{"compound": "Tl2(IO3)I", "space_group": "P-1", "system": "no spin", "method": "r²SCAN+rVV10", "theoretical band gap [eV]": 2.1}
{"compound": "rock-salt strontium oxide", "experimental value": "band gap 6.0 eV", "method": "PBE+D3(BJ)", "theoretical band gap [eV]": 3.4}
{"compound": "chalcopyrite magnesium silicon nitride", "experimental value": "MgSiN2 (Pna21): band gap 5.6 eV (X-ray emission and absorption)", "method": "HSE06", "theoretical band gap [eV]": 4.7}
{"compound": "Sn4O(PO4)2", "space_group": "#82", "method": "r²SCAN+rVV10", "theoretical band gap [eV]": 2.5}
{"compound": "anti-CdCl2-type cesium oxide", "space_group": "#166", "experimental value": "band gap 2.0 eV (n-type)", "method": "revPBE", "theoretical band gap [eV]": 1.2}
{"compound": "Ni3Fe2O6", "space_group": "#12", "method": "r2SCAN", "theoretical band gap [eV]": 1.1}
{"compound": "sodium metavanadate", "space_group": "#11", "experimental value": "NaVO3 (C2/c): band gap 3.1 eV (powder, 295 K, diffuse reflectance)", "method": "r2SCAN", "theoretical band gap [eV]": 3.4}
{"compound": "cadmium telluride", "experimental value": "band gap 1.5 eV (sphalerite, at Γ)", "method": "r²SCANh", "theoretical band gap [eV]": 1.8}
{"compound": "KTl2TaTe4", "space_group": "#121", "method": "HSE06", "theoretical band gap [eV]": 2.1}
{"compound": "Al2NP", "space_group": "#26", "method": "r2SCAN", "theoretical band gap [eV]": 1.0}
{"compound": "RbCrSnS4", "space_group": "#6", "method": "HSE06", "theoretical band gap [eV]": 2.0}
{"compound": "La2Zr2As2O3", "space_group": "#139", "method": "HSE06", "theoretical band gap [eV]": 0.0}
{"compound": "K2GeCl6", "space_group": "I4/m", "method": "DD-r²SCANH with spin-orbit coupling", "theoretical band gap [eV]": 4.8}
{"compound": "SrMgNiH4", "space_group": "P213", "method": "r²SCAN+rVV10", "theoretical band gap [eV]": 2.1}
{"compound": "lithium cyanide", "space_group": "#59", "method": "HSE06", "theoretical band gap [eV]": 5.7}
{"compound": "NaFe2S3", "space_group": "#11", "method": "HSE06", "theoretical band gap [eV]": 2.5}
{"compound": "wurtzite ZnS", "space_group": "P63mc", "experimental value": "band gap 3.91 eV (2H, 2 K, gap at Gamma)", "method": "SCAN", "theoretical band gap [eV]": 2.8}
{"compound": "diindium pentatelluride", "space_group": "#36", "method": "r²SCAN+D3(BJ)", "theoretical band gap [eV]": 1.0}
{"compound": "α-B", "space_group": "R-3m", "system": "at 2.5 GPa", "experimental value": "B (phase not stated) at ambient pressure: band gap 1.6 eV (298 K, indirect)", "method": "HSE06@PBE", "theoretical band gap [eV]": 1.8}
{"compound": "barium carbonate", "space_group": "#160", "method": "GW (G₀W₀@PBE)", "theoretical band gap [eV]": 7.1}
{"compound": "ZrSiN2O", "space_group": "#9", "method": "PBE", "theoretical band gap [eV]": 3.4}
{"compound": "hexagonal yttrium oxide", "space_group": "#164", "experimental value": "Y2O3 (Ia-3): band gap 5.6 eV (approximate value)", "method": "HSE06", "theoretical band gap [eV]": 5.8}
{"compound": "MgZnSSe(11-20) surface", "space_group": "#156", "system": "8.1 Å slab", "method": "HSE06@PBE", "theoretical band gap [eV]": 3.6}
{"compound": "rutile-type silica(001) surface", "system": "4.0 Å slab", "experimental value": "bulk SiO2 (P42/mnm): optical gap 8.75 eV (single crystal, 290 K, optical absorption threshold)", "method": "HSE06@PBE", "theoretical band gap [eV]": 3.9}
{"compound": "TlHClF", "space_group": "#46", "method": "DD-r²SCANH with spin-orbit coupling", "theoretical band gap [eV]": 4.9}
{"compound": "LaCu2", "space_group": "#191", "system": "at a pressure of 7.5 GPa", "method": "r2SCAN", "theoretical band gap [eV]": 0.0}
{"compound": "BaGeOTeS", "space_group": "#19", "method": "HSE06+D3", "theoretical band gap [eV]": 3.0}
{"compound": "NaFeF4", "space_group": "Cmc21", "method": "HSE06", "theoretical band gap [eV]": 5.2}
{"compound": "Mg2Pt5Zn3", "space_group": "Cmmm", "method": "r2SCAN", "theoretical band gap [eV]": 0.0}
{"compound": "NiSi3P4", "space_group": "#121", "system": "(001)-plane biaxial strain: -4.5%", "method": "PBEsol", "theoretical band gap [eV]": 0.0}
{"compound": "thiospinel Lu2FeS4", "method": "r2SCAN", "theoretical band gap [eV]": 0.4}
{"compound": "HfBrCl", "space_group": "#11", "method": "HSE06", "theoretical band gap [eV]": 1.1}